According to GFN1-xTB (tight binding), Ga4AlBAs6 in P3m1 (-1% biaxial strain parallel to (11-20)) has an average volume per atom of 21.5 A^3/atom.
According to PET-OMAD-S (machine-learned potential), NiAs-type AlAs in P6_3/mmc has an average volume per atom of 18.0 A^3/atom. In the lab, AlAs (F-43m) shows a volume of 22.67 Å³/atom (diffraction).
At the r2SCAN-L level, intermetallic W2IrPt in Pmmm shows an average volume per atom of 15.4 A^3/atom.
At the r2SCAN level, SrEu2NpO6 in C2/m shows an average volume per atom of 16.1 A^3/atom.
According to r2SCAN+rVV10, the lanthanum palladium telluride LaPd2Te2 in Pnma has an average volume per atom of 24.3 A^3/atom.
At the PBEsol level, intermetallic AuAg in I4_1/amd shows an average volume per atom of 16.8 A^3/atom.
According to r2SCAN, Rh3SiB in P2_1/m has an average volume per atom of 12.0 A^3/atom.
At the GFN1-xTB (tight binding) level, Ga2AlP2As in I-4m2 (at 2 GPa) shows an average volume per atom of 21.8 A^3/atom.
According to r2SCAN, MnFe4Si3 in Amm2 has an average volume per atom of 11.6 A^3/atom.
At the r2SCAN level, the lithium magnesium zinc arsenide Li5MgZnAs3 in P3m1 shows an average volume per atom of 16.8 A^3/atom.
According to r2SCAN+D3(BJ), the strontium iodide SrI2 in R-3m has an average volume per atom of 45.9 A^3/atom. Experimentally, SrI2 (Pbca) has a volume of 41.18 Å³/atom (diffraction).
According to r2SCAN+rVV10, Cs8FeAu8I16Br7 in P1 has an average volume per atom of 38.3 A^3/atom.
According to r2SCANh, Ag15InAl16Te8S24 in P1 has an average volume per atom of 23.7 A^3/atom.
At the SCAN level, CsCl-type CsI shows an average volume per atom of 48.7 A^3/atom. As measured, CsI (Pm-3m) has a volume of 47.62 Å³/atom (diffraction).
At the HSEsol level, intermetallic Zn5Cu4 in I4/mmm shows an average volume per atom of 12.7 A^3/atom.
According to r2SCAN, the calcium silver indium germanide Ca2Ag3InGe4 in P-4m2 has an average volume per atom of 21.3 A^3/atom.
According to optB88-vdW, the calcium iridium platinum oxide CaIrPtO6 in P312 has an average volume per atom of 13.1 A^3/atom.
At the HSE06 level, the calcium cadmium nitride Ca6Cd2N in Fm-3m (-1% biaxial strain parallel to (111)) shows an average volume per atom of 28.8 A^3/atom.
At the r2SCAN level, the cadmium hafnium oxide CdHfO3 in Cmcm shows an average volume per atom of 12.3 A^3/atom.
At the rVV10 level, C6H8N2O2 in P2_1/c shows an average volume per atom of 8.5 A^3/atom. Experimentally, it has a volume of 9.31 Å³/atom (293 K, diffraction).
At the MACE-MPA-0 (machine-learned potential) level, the copper lead oxide Cu6PbO8 in Fm-3m (at 6 gigapascals) shows an average volume per atom of 13.2 A^3/atom.
According to vdW-DF2, C40 TaSi2 has an average volume per atom of 15.5 A^3/atom. In the lab, it shows a volume of 14.47 Å³/atom (diffraction).
According to r2SCAN, intermetallic Ta4W5Mo4 in C2/m has an average volume per atom of 16.4 A^3/atom.
At the PBEsol level, In2Ga2Al2N3AsP2 in P1 shows an average volume per atom of 16.9 A^3/atom.
At the r2SCAN level, In3Ga4SbAs6 in R3m (+2% biaxial strain parallel to (0001)) shows an average volume per atom of 26.9 A^3/atom.
At the r2SCAN+rVV10 level, Li2AcPuSe4 in P2/m shows an average volume per atom of 25.8 A^3/atom.
According to r2SCAN, intermetallic CeNi3 in P6_3/mmc has an average volume per atom of 14.2 A^3/atom. As measured, CeNi3 (P63/mmc) has a volume of 14.80 Å³/atom (diffraction).
At the PET-OMAD-S (machine-learned potential) level, intermetallic TiRh2 in Cmmm (+1% biaxial strain parallel to (001)) shows an average volume per atom of 14.1 A^3/atom.
According to r2SCAN+rVV10+SOC, ordered Al1.5In0.5S3 in R3 has an average volume per atom of 18.3 A^3/atom.
At the Stillinger-Weber (force field) level, Hg7STe6 in I-4m2 shows an average volume per atom of 32.3 A^3/atom.
At the optPBE-vdW level, ZrIr2SSe5 in Cm (at 4.5 gigapascals) shows an average volume per atom of 20.3 A^3/atom.
According to PET-OMat-S+D3(BJ) (machine-learned potential), the potassium thorium copper sulfide K2ThCu2S4 in C2/m has an average volume per atom of 22.1 A^3/atom.